Computed values

crystal  space group  case  functional  remark  result  lab value
chromium (100) grown on MgRh₂O₄ (100)  -  -  r²SCAN+rVV10  -  shortest interfacial contact distance 1.91 Å; potential step due to the interface dipole -0.55 eV  -
monoclinic FTa₂  P2₁/m  -  the learned potential PET-MAD, at its own relaxed structure and not DFT's  -  MLIP-relaxed volume 15.40 A^3/atom; formation energy from a machine learning potential at its own optimized geometries -1.191 eV per atom; formation energy with respect to competing phases, with relaxations and energies from the same ML interatomic potential 206 meV atom⁻¹  -
Hf2Cr2Si2C  C2/m  -  r2SCAN  -  magnetization M 0.00 μB/atom  -
K3AuPb4  Pmmn  -  r2SCAN  -  ⟨V_Bader⟩(K) 25.8 Å³; ⟨V_Bader⟩(Au) 35.1 Å³; ⟨V_Bader⟩(Pb) 48.0 Å³  -
tetragonal Ir₃Mg₂PdSi₄  P4̄m2  -  r2SCAN  -  magnitude of e²qQ/h at the Pd site 155 MHz; highest nuclear quadrupole resonance frequency of palladium 46.4 MHz  -
cubic F₆Ga₂MoNa  Fm3̄m  -  MS1  -  ΔEf -2.00 eV per atom  -
triclinic S₅Ta₃  P1  -  r²SCAN with spin–orbit coupling  The undoped crystal's own electrons and holes change the coefficient by 10 μV/K or more up to 10²⁰ per cm³ at 300 K, up to 10²⁰ at 600 K and up to 10²⁰ at 900 K, and the second set's often at heavier doping and lower temperature too. Those values hang on the overlap, and on giving electrons and holes the same relaxation time. r2SCAN can close a real gap. HSE06 gives these bands no gap  thermoelectric power of the undoped crystal at 300 K 6 uV/K; thermoelectric power of the undoped crystal at 600 K 22 uV/K; thermoelectric power of the undoped crystal at 900 K 47 uV/K  -
trigonal CdSSeZn  P3m1  300 K  r2SCAN  -  lattice heat conductivity 6.0 W/mK; lattice thermal conductivity κ_pure of isotopically pure material 6.1 W/mK; phonon thermal conductivity κph in grains of size 100 nm 2.8 W/mK; lattice thermal diffusivity 3.7 mm²/s; isochoric volumetric heat capacity 1.63 MJ/(m³ K); anharmonic phonon line width in % of frequency (heat-capacity-weighted average) 3.3  -
cubic AsCaNa  F4̄3m  -  PBEsol  -  lowest zone-centre optic mode frequency (negative when imaginary) 176.3 cm-1; average lattice thermal conductivity at 300 K 6.631 W/mK; average lattice thermal conductivity of the isotopically pure crystal at 300 K 6.672 W/mK  -
marcasite-type ruthenium diphosphide  Pnnm  r2SCAN-optimized structure  G0W0@PBE  -  theoretical direct gap Eg^dir 1.30 eV  -
monoclinic magnesium tungstate (MgWO₄)  C2/c  -  r²SCAN+rVV10  -  vibrational contribution to the free energy at 50 K 76 meV atom⁻¹; vibrational contribution to the free energy at 100 K 75 meV atom⁻¹; vibrational contribution to the free energy at 200 K 66 meV atom⁻¹; vibrational contribution to the free energy at 298 K 51 meV atom⁻¹; vibrational contribution to the free energy at 600 K -29 meV atom⁻¹; vibrational contribution to the free energy at 1000 K -190 meV atom⁻¹  -
tetragonal CoInSc₂  P4/mmm  -  r2SCAN  the magnetic order is undecided  maximum local magnetic moment 1.58 μ_B; saturation magnetisation μ_0M_s 0.15 T; unsigned degree of spin polarisation at EF 9 %; min(E_non-FM) − EFM 3 meV per magnetic atom  -
hexagonal GaMg₂Pt  P6₃/mmc  -  r2SCAN  -  unscreened free-electron (Drude) plasma energy 5.59 eV; minimum unscreened plasma energy over polarizations 2.94 eV; lowest plasmon excitation energy 14.71 eV; total solar absorptance of an opaque surface 42 %; T_lum (film thickness 10 nm) 28 %; spectral width of the indefinite-permittivity range 0.10 eV  -
TiS2  R-3m  (0001) surface, ending in S over Ti  r²SCAN+rVV10  -  cleavage energy Ecl 14.1 meV/Å^2; tensile surface stress τ averaged over in-plane directions 0.0 N/m  -
monoclinic Ag₂Ga₂SSeTe₂  C2  -  PBE0+SOC  without LO-TO splitting  top zone-centre optical mode 325 cm-1  -
a-ZrO₂  -  interstitial aluminum (Alᵢ), site average, EF = Ev, relative to fcc Al metal  r2SCAN  the same calculation in HSE06 failed its lab check; a learned potential made the glass  formation energy of the +3 charge state -9.06 eV; formation energy of the +2 charge state -5.59 eV; formation energy of the +1 charge state -2.34 eV  -
hexagonal BABF (BaAl(BO₃)F₂)  P6̄2c  -  HSE06  -  theoretical direct gap Eg^dir 8.40 eV; bandgap calculated with spin–orbit coupling (SOC) 8.29 eV  optical gap = 7.52 eV (UV absorption edge)
orthorhombic AlCu₄Y  Cmmm  -  r2SCAN  -  stiffness coefficient c11 178 GPa; stiffness coefficient c12 78.8 GPa; stiffness coefficient c13 87.6 GPa; stiffness coefficient c22 193 GPa; stiffness coefficient c23 76.3 GPa; stiffness coefficient c33 209 GPa  -
orthorhombic ordered Cd₀.₅Zn₀.₅S  Pna2₁  sulfur on the zinc site (S_Zn)  r²SCAN with HSE06 band edges  -  transition level ε(2−/−) measured from the VBM 2.06 eV; transition level ε(2−/−) measured down from the CBM 0.63 eV  -
indium (101) in contact with TaN-terminated ε-Fe2N-structured ditantalum nitride (1̄21̄1)  -  -  r²SCAN+rVV10  -  reversible work per unit area to separate the interface into two free surfaces 2.32 J m⁻²; work of adhesion (capped at twice the metal surface energy) 1.03 J m⁻²; contact angle θ 0 °; interfacial distance 2.29 Å  -
L12-ordered CoPd₃  -  -  r²SCAN+rVV10  -  V/N 14.0 A^3/atom  -
orthorhombic BTe₃Y₄  Cmmm  -  r²SCAN+rVV10  -  principal EFG component Vzz at the B site -0.10 ×10²¹ V/m²; (Vxx − Vyy)/Vzz at the B site 0.74; magnitude of e²qQ/h at the B site 0.100 MHz; highest nuclear quadrupole resonance frequency of boron 0.055 MHz  -
trigonal Bi₂MgO₉Ra₃  P3̄m1  -  r2SCAN  -  L* (CIELAB colour) 45; color coordinate a* 0.00; color parameter b* 1; C* value in CIELAB color space 1  -
monoclinic niobium pentafluoride (NbF₅)  C2/m  -  rev-vdW-DF2  -  a 9.616 Å; b lattice parameter 14.482 Å; c-axis length 5.086 Å; lattice parameter β 97.05 °  a = 9.486, b = 14.297, c = 4.989 Å (single crystal, 100 K, single-crystal XRD, on the paper's own axes)
orthorhombic NbTi₂Zr  Pbcm  -  r2SCAN  the magnetic order is undecided  maximum local magnetic moment 0.36 μ_B; saturation magnetisation μ_0M_s 0.00 T; unsigned degree of spin polarisation at EF 0.00 %; min(E_non-FM) − EFM -2 meV per magnetic atom  -
tetragonal Cs₂F₂I₄Nb  I4/mmm  -  r²SCAN+rVV10  -  principal EFG component Vzz at the F site 0.46 ×10²¹ V/m²; (Vxx − Vyy)/Vzz at the F site 0.00  -
monoclinic KLaRbTe₄Y  P2/m  +1.6% equibiaxial strain in (001), other strain components zero  PBEsol  -  strain-induced change in total energy 3.929 meV atom⁻¹; mean in-plane stress σ∥ (positive = tensile) 1.028 GPa  -
monoclinic lithium yttrium iodide (Li₃YI₆)  C2  -  r²SCAN+rVV10  -  linear pressure coefficient of Eg -144 meV/GPa; theoretical volume deformation potential of the band gap aV 2.36 eV; theoretical volume deformation potential of the minimum direct band gap 1.82 eV; K 16.4 GPa  -
tetragonal BaInMg₂Rh  P4/mmm  -  r2SCAN  -  imaginary part of the dielectric constant due to interband transitions at 3 eV 14; imaginary part of the dielectric constant due to interband transitions at 5 eV 4.4  -
orthorhombic Ca₂N₅NbW  Cmc2₁  -  r2SCAN  -  principal EFG component Vzz at the Nb site 8.43 ×10²¹ V/m²; (Vxx − Vyy)/Vzz at the Nb site 0.21; magnitude of e²qQ/h at the Nb site 65.2 MHz; highest nuclear quadrupole resonance frequency of niobium 10.8 MHz; principal EFG component Vzz at the W site 24.1 ×10²¹ V/m²; (Vxx − Vyy)/Vzz at the W site 0.41  -
La3Ag2  I4/mmm  -  r2SCAN  -  d ln M/d ln V 1.56; K 40.5 GPa  -
orthorhombic BaGeO₂S  Cmcm  -  r2SCAN  -  ΔEf -2.06 eV per atom  -